Computed values

We ran r2SCAN meta-GGA on Ag$_{2}$GeTeO$_{6}$ (#146) and found that its gap slope with pressure is 3.8 meV/GPa, its theoretical gap slope with log volume is -0.43 eV, its theoretical least direct gap slope with log volume is -0.46 eV and its hydrostatic bulk modulus is 113 GPa.
When VMg$_{2}$LaN$_{4}$ (#31) is calculated with r2SCAN meta-GGA, the gap slope with pressure is 2.1 meV/GPa, the theoretical gap slope with log volume is -0.25 eV, the theoretical least direct gap slope with log volume is -0.40 eV and the hydrostatic bulk modulus is 120 GPa.
We ran r²SCAN+U on MoMnSr$_{2}$O$_{6}$ (#14) and found that its gap slope with pressure is -46.4 meV/GPa, its theoretical gap slope with log volume is 6.31 eV, its theoretical least direct gap slope with log volume is 6.56 eV, its log moment slope with log volume is 0.17 and its hydrostatic bulk modulus is 136 GPa.
We ran r2SCAN meta-GGA on BeY$_{2}$O$_{4}$ (#62) and found that its gap slope with pressure is 19.3 meV/GPa, its theoretical gap slope with log volume is -2.15 eV, its theoretical least direct gap slope with log volume is -2.15 eV and its hydrostatic bulk modulus is 111 GPa.
We ran r²SCAN+rVV10 on Bi2Se3 (P21/m) and found that its gap slope with pressure is -83.2 meV/GPa, its theoretical gap slope with log volume is 2.06 eV, its theoretical least direct gap slope with log volume is 2.74 eV and its hydrostatic bulk modulus is 24.8 GPa. In the lab, Bi2Se3 (rhombohedral tetradymite, R-3m) shows a bulk modulus of 53 GPa (300 K, high-pressure powder XRD).
We ran r2SCAN meta-GGA on Sr$_{2}$Sb$_{2}$O$_{2}$S$_{3}$ (#12) and found that its gap slope with pressure is -23.6 meV/GPa, its theoretical gap slope with log volume is 1.10 eV, its theoretical least direct gap slope with log volume is 0.28 eV and its hydrostatic bulk modulus is 46.5 GPa.
We ran r2SCAN meta-GGA on Ba$_{2}$Sb$_{2}$O$_{5}$ (#14) and found that its gap slope with pressure is -96.4 meV/GPa, its theoretical gap slope with log volume is 3.98 eV, its theoretical least direct gap slope with log volume is 4.00 eV and its hydrostatic bulk modulus is 41.3 GPa.
When Ba$_{3}$Ge$_{6}$O$_{9}$N$_{4}$ (#143) is calculated with r2SCAN meta-GGA, the gap slope with pressure is 56.5 meV/GPa, the theoretical gap slope with log volume is -4.15 eV, the theoretical least direct gap slope with log volume is -4.17 eV and the hydrostatic bulk modulus is 73.5 GPa.
We ran r²SCAN+rVV10 on BiLaTe (#62) and found that its gap slope with pressure is -41.4 meV/GPa, its theoretical gap slope with log volume is 2.28 eV, its theoretical least direct gap slope with log volume is 2.24 eV and its hydrostatic bulk modulus is 55.1 GPa.
When C10H18Cu2N4O10 (P-1) is calculated with r²SCAN+rVV10, the gap slope with pressure is -11.4 meV/GPa, the theoretical gap slope with log volume is 0.27 eV, the theoretical least direct gap slope with log volume is -0.54 eV, the log moment slope with log volume is 0.02 and the hydrostatic bulk modulus is 23.6 GPa.
We ran r2SCAN meta-GGA on BaBAsO5 (P3121) and found that its gap slope with pressure is 35.5 meV/GPa, its theoretical gap slope with log volume is -2.94 eV, its theoretical least direct gap slope with log volume is -2.94 eV and its hydrostatic bulk modulus is 82.8 GPa.
We ran r2SCAN meta-GGA on ZrCaO$_{3}$ (#55) and found that its gap slope with pressure is 21.2 meV/GPa, its theoretical gap slope with log volume is -3.43 eV, its theoretical least direct gap slope with log volume is -3.48 eV and its hydrostatic bulk modulus is 162 GPa. When ZrCaO3 (Pnma) is measured, the bulk modulus is 154 GPa.